When L10 ZnPt (space group P4/mmm) is calculated with LDA, the lowest q = 0 optical phonon frequency ν_opt (minus sign if imaginary) is 172.8 cm⁻¹.
When monoclinic RbK₂TlCl₄ (space group P2/m) is calculated with r2SCAN+rVV10, the calculated min. direct gap is 4.53 eV and the calculated E_gap with SO coupling is 4.23 eV.
We ran r2SCAN on rhombohedral indium gallium zinc oxide (space group R3m) and found that its effective mass of electrons is 0.22 m₀. Measurements on InGaZnO4 (amorphous) find an electron mass of 0.34 m_e.
We ran DD-RSH-CAM on the V_Dy defect in tetragonal DyBi₂O₄I (space group P4/mmm) (remark: further charges may be stable; 4f levels left out) and found that its (1+/3-) charge transition level above the VBM is 0.61 eV and its (1+/3-) charge transition level below the CBM is 1.99 eV.
We ran DD-RSH-CAM on the Pdᵢ defect in tetragonal zirconium(IV) oxide (space group P4₂/nmc) (remark: further charges may be stable) and found that its ZPL (h⁺ capture at q = +1) is 3.42 eV, its mean phonon energy of the q → q + 1 hole-capture transition with q = +1 is 55 meV and its emission bandwidth at room temperature for hole capture by a center of charge +1 is 0.79 eV.
We ran HSE06 on Ga on Si's site next to Ga on Si's site in alpha-quartz SiO2 (space group P3221) and found that its net spin moment at charge 0 is 0 μ_B, its net spin moment at charge -1 is 1 μ_B and its net spin moment at charge -2 is 0 μ_B.
We ran phonons alone in r2SCAN, at 300 K on orthorhombic PrRe₂Si₂ (space group Imma) and found that its electron mean free path λ at room temperature (r2SCAN) is 8.5 nm.
We ran r2SCAN on trigonal Ni₂PtAl₃ (space group P3m1) and found that its mean density of states in a window of roughly ±0.2 eV centred on E_F is 0.462 states/eV per atom, its modulus of rigidity (Hill average) is 67.49 GPa, its Young's modulus (Voigt–Reuss–Hill average) is 177.3 GPa, its elastic modulus C11 is 238.1 GPa, its elastic modulus C12 is 125.8 GPa and its elastic modulus C13 is 90.21 GPa.
We ran r2SCAN with HSE06 band edges on Sn on In's site in ScInS2 (space group R-3m) and found that its no-phonon line energy for electron trapping by the defect in charge state -2 is 0.43 eV, its Franck-Condon shift d_FC for capture of an electron by a center of charge -2 is 0.32 eV, its avg. phonon energy (e⁻ capture at q = -2) is 16 meV, its lower bound on the electron–phonon coupling strength (Huang–Rhys S) for electron capture at defect charge -2 is 20.0 and its classical barrier for nonradiative electron capture in the -2 charge state is 0.01 eV.
When the rhombohedral ordered Hf₀.₅Ti₀.₅N(101̄1) surface (space group R3̄m) (outermost layer a half-occupied layer of Ti, subsurface N) is calculated with r2SCAN, the workfunction is 3.42 eV.
When the tetragonal ZnSnBi₂(101) surface (space group I4̄2d) (outermost layer a half-occupied layer of Zn, subsurface Bi) is calculated with r2SCAN+rVV10, the mean surface energy γ is 0.56 J/m^2 and the tensile surface stress averaged over both faces and all in-plane directions is 0.6 N/m.
We ran r2SCAN on monoclinic ScNb₂O₆ (space group P2₁/c) and found that its ΔE vs. competing phases is 45 meV atom⁻¹ and its D(E_F) is 0.17 per eV per atom.
When cubic Yb₆Cu₂₃ (space group Fm3̄m) is calculated with r2SCAN (remark: metallic, and in good metals electrons carry most of the heat), the K/G is 2.49, the speed of longitudinal sound waves is 3.92 km/s, the transverse sound velocity is 2.01 km/s, the v_m is 2.25 km/s, the θ_D is 272 K and the κ_min is 0.73 W/m·K.
When orthorhombic Ru₃CuPtNi₇ (space group Pmmm) (in the unit cell of Fe₃CuPtNi₇) is calculated with AM05, the mean density of states in a window of roughly ±0.4 eV centred on E_F is 1.600 states/eV per atom.
When triclinic Fe₁₁O₁₂ (space group P1̄) is calculated with HSE06, the optical dielectric constant is 5.72, the refractive index is 2.39, the birefringence Δn is 0.244, the normal-incidence reflectivity from ε_∞ is 0.168 and the clamped-ion polarisability is 34.7 Å³ per formula unit.
We ran r2SCAN on orthorhombic Sr₂ScGaS₅ (space group Cmc2₁) and found that its effective mass of electrons is 0.68 m₀.
We ran r2SCAN on orthorhombic ordered NbW₁.₅Mo₀.₅ (space group Cmmm) and found that its reflectance at 450 nm is 55 %, its reflectance at 550 nm is 56 %, its reflectance at 633 nm is 60 % and its reflectance at 650 nm is 61 %.
When BaCa6V4O17 (space group R-3m) is calculated with r2SCAN, the optical dielectric constant is 3.59, the lattice contribution to the static dielectric constant is 14.6, the refractive index is 1.89, the birefringence Δn is 0.022, the normal-incidence reflectivity from ε_∞ is 0.095 and the clamped-ion polarisability is 43.8 Å³ per formula unit.
When the orthorhombic Ca₄N₂S(001) surface (space group Cmcm) (outermost layer Ca, subsurface N, from the bulk band edges) is calculated with r2SCAN, the CBM depth below vacuum is 1.10 eV.
When tetragonal LaCo₂SiP (space group I4mm) is calculated with HSE06, the calculated bandgap is 0.00 eV.
We ran HSE06 on the rhombohedral ordered Cd₀.₅Zn₀.₅Te₀.₅Se₀.₅(011̄8) surface (space group R3m) (outermost layer a half-occupied layer of CdSe, subsurface ZnTe, from the bulk band edges) and found that its CBM depth below vacuum is 4.18 eV.
When spinel ZnGa2O4 (space group Fd-3m) is calculated with PBEsol, the lowest q = 0 optical phonon frequency ν_opt (minus sign if imaginary) is 127.1 cm⁻¹, the mean κ_lat (T = 300 K) is 23.03 W/m·K and the κ_l,avg (300 K, no isotope scattering) is 23.39 W/m·K. When ZnGa2O4 (Fd-3m) is measured, the thermal conductivity is 22.1 W/(m K) (single crystal, 295 K, laser flash diffusivity).
When the N_Te defect in tetragonal AgCuAl₂Te₄ (space group I4̄2m) is calculated with HSE06, the (0/1-) charge transition level above the VBM is 0.07 eV and the (0/1-) charge transition level below the CBM is 1.42 eV.
We ran HSE06+D3(BJ) on Nb2O5 (space group Pmmn) and found that its lowest q = 0 optical phonon frequency ν_opt (minus sign if imaginary) is 37.09 cm⁻¹.